Computed values

Al3NP2 (P3m1), +1.6% biaxial strain parallel to (11-20); PET-OMat-S (machine-learned potential); volume 17.5 Å³ per atom
Cs2NbO3F (Cm); r²SCAN; volume 18.8 Å³ per atom
Ba4Ta2O9 (P6_3/mmc); r²SCAN; volume 17.7 Å³ per atom; vs experiment: Ba4Ta2O9 (P63/m): volume 17.83 Å³/atom (diffraction)
HgTi2N2Cl4 (Pc); r2SCAN+rVV10; volume 20.1 Å³ per atom
zinc-blende SiGe (F-43m), at 2 GPa; DFT-LDA; volume 20.1 Å³ per atom
RaBaTi2O6 (R3m); r²SCAN; volume 13.5 Å³ per atom
delafossite CuAlO2 (R-3m); GGA-PBEsol; volume 9.9 Å³ per atom; vs experiment: volume 10.04 Å³/atom (diffraction)
W2RuAl5 (P4/mmm); GGA-PBE; volume 15.2 Å³ per atom
Hf2In5 (P4/mbm); r2SCAN+rVV10; volume 22.9 Å³ per atom
CsCuS (Cmcm); r2SCAN+rVV10; volume 32.6 Å³ per atom
Ru2RhNi (P3m1); DFT-LDA; volume 12.5 Å³ per atom
Lu3CuBS6Cl (P63mc); r2SCANh; volume 20.1 Å³ per atom
KIF4 (I4/mcm); r²SCAN; volume 19.0 Å³ per atom
B1 AgCl, at p = 2 GPa; GFN1-xTB (tight binding); volume 21.1 Å³ per atom; vs experiment: AgCl (Fm-3m) at ambient pressure: volume 21.33 Å³/atom (diffraction)
KSrSb (Pnma); r2SCAN+rVV10; volume 39.2 Å³ per atom
Cu4Ni3O7 (P1); r²SCAN; volume 9.5 Å³ per atom
ZrNbRu2Si2 (Pm), uniaxial strain ε = -1% along [100]; GGA-PBE; volume 15.4 Å³ per atom
Lu4In2O9 (Pmm2); HSE; volume 13.9 Å³ per atom
PtCu3 (Pmmm); RPBE; volume 13.4 Å³ per atom
Ni7Sn8 (P2/m); r²SCAN; volume 17.0 Å³ per atom
CsTl2TaSe4 (I-42m); r2SCAN+rVV10; volume 33.4 Å³ per atom
beta-HgS, at p = 1 GPa; SevenNet-0 (machine-learned potential); volume 26.6 Å³ per atom; vs experiment: HgS (F-43m) at ambient pressure: volume 25.05 Å³/atom (diffraction)
CsCuCl2 (Immm), without spin polarization; r²SCAN; volume 29.4 Å³ per atom
K3Pb2Sn4H3 (P31m); r2SCAN+rVV10; volume 28.3 Å³ per atom
Ti2O3 (Fddd); r²SCAN; volume 10.6 Å³ per atom; vs experiment: Ti2O3 (R-3c): volume 10.44 Å³/atom (diffraction)
LuWO4 (P-1); r²SCAN; volume 12.3 Å³ per atom
HfNb3GaC3 (R3m); r²SCAN; volume 13.2 Å³ per atom
SrCeN2 (Pmmn); r²SCAN; volume 17.2 Å³ per atom; vs experiment: SrCeN2 (R-3m): volume 17.00 Å³/atom (diffraction)
RbGeF3 (P2_1/m); r²SCAN; volume 19.8 Å³ per atom
SbTeI (C2/m); r2SCAN+rVV10; volume 35.7 Å³ per atom; vs experiment: volume 34.63 Å³/atom (diffraction)
ordered Mg0.5Zn0.5O (P-6m2); PET-MAD-S 1.6 (machine-learned potential); volume 11.1 Å³ per atom
GaAlSb2 (P-4m2), +1.5% biaxial strain in the (001) plane; DFT-LDA; volume 28.5 Å³ per atom